Computed values

With DFT-r2SCAN, we obtain for monoclinic Al₂CuPdZr₂ [No. 12] an atomic volume of 17 A^3/atom.
Calculations on pyrite-type NiSe₂ [No. 205] with DFT-r2SCAN yield an atomic volume of 18 A^3/atom. Measurements on it find a volume of 17.65 Å³/atom (diffraction).
Calculations on orthorhombic Co₂FeSn₃ [No. 65] with DFT-r2SCAN yield an atomic volume of 17 A^3/atom.
Calculations on LiGaTe2 [P3m1] with PET-OMat-S (machine-learned potential) yield an atomic volume of 28 A^3/atom.
With MACE-MPA-0 (machine-learned potential), we obtain for GaGePb [R-3m] an atomic volume of 29 A^3/atom.
With HSE06+D3, we obtain for C6H5ON2Cl [P21/c] an atomic volume of 11 A^3/atom. In experiments on it, the volume is 11.26 Å³/atom (293 K, diffraction).
Calculations on cubic CaF₂ [No. 225] with r²SCAN, at 300 K with vibrations yield an atomic volume of 14 A^3/atom. In experiments on it, the volume is 13.50 Å³/atom (100 K, diffraction).
Calculations on orthorhombic CoFe₂MnNi [No. 42] (+1% uniaxial strain along [010]) with DFT-PBEsol yield an atomic volume of 11 A^3/atom.
Calculations on cubic F₆GeRb₂ with DFT-r2SCAN yield an atomic volume of 17 A^3/atom. When F6GeRb2 (P63mc) is measured, the volume is 16.35 Å³/atom (diffraction).
Calculations on Al5P3AsSb [R3m] with r²SCAN0 yield an atomic volume of 22 A^3/atom.
With r²SCAN+rVV10, we obtain for C6H3F3 [C2/c] an atomic volume of 10 A^3/atom. Experiment gives C6H3F3 (C2/c) a volume of 11.65 Å³/atom (233 K, diffraction).
With DFT-r2SCAN, we obtain for Cu2CdSiTeS3 [Cm] an atomic volume of 21 A^3/atom.
With r²SCAN+rVV10, we obtain for trigonal SbTe₂Y₃ [No. 164] an atomic volume of 29 A^3/atom.
Calculations on CsAlAsH [P3m1] (+0.8% biaxial strain in the (0001) plane) with TM yield an atomic volume of 24 A^3/atom.
Calculations on orthorhombic Al₆Fe₃HfTi₂ [No. 44] with MACE-MPA-0 (machine-learned potential) yield an atomic volume of 14 A^3/atom.
With DFT-r2SCAN, we obtain for monoclinic AuF₄Pd [No. 15] an atomic volume of 16 A^3/atom.
Calculations on tetragonal AsGaIn₂Sb₂ [No. 115] (at 2 GPa) with DFT-PBEsol yield an atomic volume of 29 A^3/atom.
With DFT-r2SCAN, we obtain for tetragonal AsHfSi [No. 129] an atomic volume of 18 A^3/atom.
Calculations on rhombohedral C₅Si₄Ti [No. 160] with DFT-r2SCAN yield an atomic volume of 11 A^3/atom.
With DFT-r2SCAN, we obtain for orthorhombic AlB₃Nb [No. 63] an atomic volume of 10 A^3/atom.
Calculations on orthorhombic Ba₂CuHfS₅ [No. 36] with r²SCAN+rVV10 yield an atomic volume of 24 A^3/atom.
Calculations on Hg2STe [R3m] with Stillinger-Weber (force field) yield an atomic volume of 29 A^3/atom.
Calculations on Ta2MoSe4Te2 [P3m1] (-1.2% uniaxial strain along [11-20]) with r²SCAN+rVV10 yield an atomic volume of 24 A^3/atom.
Calculations on Ba3SrMg [C2/m] with DFT-r2SCAN yield an atomic volume of 55 A^3/atom.
With r²SCAN+rVV10, we obtain for triclinic C₂H₈Ag₂ClN₅O₃S₂ [No. 2] an atomic volume of 12 A^3/atom. When it is measured, the volume is 12.23 Å³/atom (173 K, diffraction).
With DFT (LDA), we obtain for LiRhF4 [Cmmm] (+2.4% uniaxial strain along [010]) an atomic volume of 11 A^3/atom.
With DFT-r2SCAN, we obtain for triclinic AsP₂SbSn₂Zn₂ [No. 1] an atomic volume of 25 A^3/atom.
Calculations on cubic Ga₁₂Hf [No. 204] with DFT-r2SCAN yield an atomic volume of 18 A^3/atom.
With PET-OMAD-S (machine-learned potential), we obtain for cubic PtSiTi [No. 216] an atomic volume of 17 A^3/atom.
With r²SCAN+U, we obtain for rhombohedral BeCu₂₄Dy₄Na₃O₃₂ [No. 146] an atomic volume of 11 A^3/atom.
Calculations on tetragonal AlAsPTl [No. 109] with DFT-PBEsol yield an atomic volume of 20 A^3/atom.
With DFT-r2SCAN, we obtain for tetragonal AlMo₇ [No. 123] an atomic volume of 15 A^3/atom.